Task: estimate the DFT-r2SCAN result for an IrMg gate electrode on a-Al₂O₃ (remark: a learned potential made the glass; this method failed a lab check: effective work function on HfO₂).
Answer: EWF 3.421 eV

Q: What does DFT-r2SCAN give for C49-TiSi2 on Si(001), with segregated Ga?
A: The interfacial energy is 1.57 J/m².

Task: estimate the DFT-r2SCAN result for Ga₂RhMg in P2₁/c.
Answer: CIELAB lightness L* 77, a* (CIELAB colour) 1, CIELAB b* 1 and chroma C* 2

Task: estimate the DFT-r2SCAN result for a self-trapped electron polaron in Sn₂Na₃ClF₆ in R-3c.
Answer: trapping energy 0.79 eV, level depth from the CBM (E_CBM − E) 2.06 eV and structural distortion energy ΔE_dist 1.27 eV

Q: What does DFT-r2SCAN give for Al₄Cr₂Sc in I4/mmm?
A: The worst-axis ρ_0λ is 74.4 ×10⁻¹⁶ Ω m² and the degree of spin polarization of the current is -1 %.

Task: estimate the DFT-r2SCAN result for Cs2LiLa(BO3)2 in Pbcm (at 300 K).
Answer: frequency below which phonons contribute 50% of κ_L 38 cm^-1 and frequency below which phonons contribute 90% of κ_L 262 cm^-1

Q: What does r2SCAN+rVV10 give for HgNpS2 in P-3m1?
A: The magnetization M is 0.75 μB per atom.

Task: estimate the DFT-r2SCAN result for TiBaF₆ in R-3.
Answer: density-of-states mass of conduction electrons 39 m₀, conduction band effective density of states N_c at room temperature 6.1e+21 per cm³, E_CB2 − E_CB1 0.00 eV, hole effective mass 9.8 m₀, DOS effective mass m*_DOS (holes) 29 m₀ and effective density of states in the valence band at room temperature 3.9e+21 per cm³

Task: estimate the r2SCAN+U result for RuCoCsF₆ in P-1.
Answer: average Bader volume per Cs atom 38.2 Å^3, average Bader volume per Co atom 9.1 Å^3, average Bader volume per Ru atom 12.4 Å^3 and average Bader volume per F atom 14.2 Å^3

Task: estimate the DFT-r2SCAN result for GaPd₃Mg in Cmcm.
Answer: average Bader volume per Mg atom 5.1 Å^3, average Bader volume per Pd atom 18.7 Å^3 and average Bader volume per Ga atom 12.9 Å^3

Task: estimate the DFT-r2SCAN result for the 121Sb Mössbauer spectrum of Ti20Ge9Sb3 in Pm.
Answer: ⟨δ⟩ relative to InSb 2.15 mm/s

Task: estimate the DFT-r2SCAN result for Cu₂Pt₃Mo in P4/mmm (+1% biaxial strain in the (001) plane).
Answer: volume 14.1 Å³ per atom

Task: estimate the DFT-r2SCAN result for AlIr₃Re₂ in Cmmm.
Answer: volume 14.4 Å³ per atom

Q: What does r2SCAN+rVV10 give for Sn₃AuSe₂ in I4/mmm?
A: The heat of formation is -0.32 eV atom⁻¹.

Task: estimate the r2SCAN+rVV10 with HSE06 band edges result for P42/nmc HfO2(001) on I4/mmm K2HgO2(001).
Answer: VBO (HfO₂ − K₂HgO₂) -4.70 eV and CBO (HfO₂ − K₂HgO₂) -1.68 eV

Q: What does PET-OMat-S (machine-learned potential) give for MnP-type NiGe?
A: The heat of formation is -0.29 eV atom⁻¹.

Task: estimate the HSE06+SOC result for positive charge carriers (holes) in HfSe₂ in R-3m.
Answer: thermoelectric power at room temperature and a carrier density of 1e+18 cm⁻³ 394 μV/K, thermoelectric power at room temperature and a carrier density of 1e+19 cm⁻³ 207 μV/K, thermoelectric power at room temperature and a carrier density of 1e+20 cm⁻³ 84 μV/K and thermoelectric power at room temperature and a carrier density of 1e+21 cm⁻³ 26 μV/K

Task: estimate the DFT-r2SCAN result for B35 FeGe.
Answer: K_0 116 GPa
In experiments on it, the bulk modulus is 135 GPa (hexagonal kagome parent cell, single crystal, high-pressure single-crystal XRD).

Task: estimate the PBEsol ΔSCF result for CaSiN₂ in P2₁2₁2₁.
Answer: Stokes shift energy of trivalent cerium 0.26 eV

Q: What does r2SCAN+rVV10 give for Ta₂O₁₁Se₂ in R-3m?
A: The K_0 is 66 GPa.

Task: estimate the MACE-MPA-0 (machine-learned potential) result for L10 PdAu in P4/mmm.
Answer: volume 16.8 Å³ per atom

Task: estimate the DFT-r2SCAN result for SnGe4Si7 in P3m1 (-1.5% biaxial strain in the (0001) plane).
Answer: computed band gap 0.00 eV

Q: What does GLLB-SC give for Pb₂TeI₂ in R-3m?
A: The directionally averaged hole effective mass (harmonic mean) is 0.466 m₀.

Task: estimate the r2SCAN+rVV10 result for amorphous tantalum aluminum zirconium barium oxide (Al/(Ta+Al+Zr+Ba) = 0.18, Zr/(Ta+Al+Zr+Ba) = 0.18, Ba/(Ta+Al+Zr+Ba) = 0.05) (remark: a learned potential made the glass).
Answer: density 6.60 g/cm^3

Task: estimate the DFT-r2SCAN result for W₂Ca₂SrBa₃O₁₂ in P1.
Answer: refractive index for light polarized at θ = 50° from z and φ = 33° from x 2.030, refractive index for light polarized at θ = 42° from z and φ = −171° from x 2.031 and refractive index for light polarized at θ = 78° from z and φ = −67° from x 2.038

Task: estimate the r2SCAN+rVV10 result for Bi₂PdRhSr in P2₁/m.
Answer: Bader partial charge averaged over Sr sites 1.42 e, Bader partial charge averaged over Rh sites -0.81 e, Bader partial charge averaged over Pd sites -0.62 e and Bader partial charge averaged over Bi sites 0.00 e

Q: What does DFT-r2SCAN give for Zr₃MgN in Pm-3m?
A: The K_0 is 133 GPa.

Q: What does r2SCAN+rVV10 give for SnCs₂Te₃ in P-1?
A: The heat of formation is -0.88 eV atom⁻¹.

Q: What does DFT-PBEsol give for CuAgSrGe₂ in I-4m2?
A: The heat of formation is -0.37 eV atom⁻¹.

Task: estimate the r2SCAN+U result for CuAg₃F₈ in C222.
Answer: Bader partial charge averaged over Ag sites 1.27 e, Bader partial charge averaged over Cu sites 1.41 e and Bader partial charge averaged over F sites -0.65 e

Task: estimate the r2SCAN+SOC result for Rb2K5Au3O2 in I4/mmm.
Answer: electronic band gap at the r2SCAN+SOC level 0.73 eV

Q: What does DFT-PBEsol give for CoFe₂Ge in P4/mmm?
A: The heat of formation is -0.13 eV atom⁻¹.